Computed values

CsF<sub>3</sub> (R-3m) | r2SCAN+rVV10 | mass per unit volume 4.26 g/cm³ | cohesive energy 2.50 eV/atom
Na2SnSe2 (Pnma) | r²SCAN | mass per unit volume 3.87 g/cm³ | formation energy with respect to competing phases 41 meV/atom | cohesive energy 3.04 eV/atom
Sr<sub>2</sub>Ag (I4/mmm) | r2SCAN+rVV10 | exfoliation energy per unit area 59.0 meV/Å^2
Mn<sub>2</sub>O<sub>3</sub>(OH) (Pmc2<sub>1</sub>) | r2SCAN+U | calculated energy gap 1.7 eV
MoTiN<sub>2</sub> (P-6m2) | MACE-MPA-0 (machine-learned potential) | bulk modulus B 266 GPa
NiTa<sub>2</sub>SeS<sub>4</sub> (Cmcm) | r2SCAN+rVV10 | mass per unit volume 6.48 g/cm³ | formation energy with respect to competing phases 18 meV/atom | cohesive energy 5.59 eV/atom
Cu<sub>4</sub>SI<sub>2</sub> (C2) | r2SCAN+D4 | exfoliation energy per unit area 13.4 meV/Å^2
KInSn<sub>2</sub> (I-42d) | r²SCAN | mass per unit volume 4.98 g/cm³ | formation energy with respect to competing phases 31 meV/atom | cohesive energy 2.69 eV/atom
AlB2-type TaB<sub>2</sub>, shear strain of +3.6% between the [1-100] and [0001] directions | r²SCAN | frequency of the lowest Γ-point optical mode (negative values denote imaginary frequencies) 392.8 cm-1 | e-ph coupling constant 1.197 | electron MFP at room temperature 5.313 nm
Tl<sub>6</sub>MgO<sub>4</sub> (R3) | r2SCAN+rVV10 | mass per unit volume 9.47 g/cm³ | formation energy with respect to competing phases 113 meV/atom | cohesive energy 3.48 eV/atom
AuCu<sub>2</sub>In (P3m1) | PET-OMat-S (machine-learned potential) (remark: doubtful: it relaxed to a cell whose proportions differ from the given one's by over 8%) | formation energy 0.1 eV/atom
ThCr2Si2-type YIr<sub>2</sub>Si<sub>2</sub> | r²SCAN | intrinsic resistivity at 300 K 18 μΩ-cm
MoGeSi (I4mm) | PBEsol | intrinsic resistivity at 300 K 18 μΩ-cm
Yb<sub>4</sub>Bi<sub>3</sub> (I-43d) | the Hubbard-I limit (on PBEsol, with multiplets scaled to measurement) | f-ion oxidation state (Hubbard-I) 2
CsRuNb2Te6 (P21/m) | r2SCAN+rVV10 | formation energy -0.6 eV/atom
Ca2ZnP2 (Cmc21) | LAK | calculated smallest direct band-gap energy E<sub>g</sub>,dir 1.92 eV
Cs<sub>3</sub>Sb<sub>7</sub> (P6<sub>3</sub>) | r²SCAN | mass per unit volume 3.99 g/cm³ | formation energy with respect to competing phases 13 meV/atom | cohesive energy 2.39 eV/atom
TaAlB<sub>4</sub> (P6/mmm) | r2SCAN, from the Fermi surface | ⟨ω<sub>p</sub>⟩ 4.91 eV
Sr<sub>3</sub>MnN<sub>3</sub>H (P2<sub>1</sub>/m) | r²SCAN | mass per unit volume 4.56 g/cm³ | cohesive energy 4.06 eV/atom
CaMnCoSi2 (P4/nmm) | r²SCAN | magnetic moment per atom 0.0 μB per atom
CsTaF<sub>6</sub> (Fm-3m) | r²SCAN | G 4 GPa | modulus of elasticity 10 GPa
Cs<sub>4</sub>HgTeF<sub>4</sub> (P3m1) | rev-vdW-DF2 | mass per unit volume 5.27 g/cm³ | formation energy with respect to competing phases 45 meV/atom
Bi<sub>2</sub>CoMnO<sub>6</sub> (R3) | r2SCAN+U fit to orders, Monte Carlo | Curie temperature T<sub>C</sub> by total-energy mapping 164 K; vs measured: Bi2CoMnO6 (double perovskite): Curie temperature = 95 K
RaBe3O4 (P1) | r2SCAN+rVV10 | atomic volume 12 Å^3/atom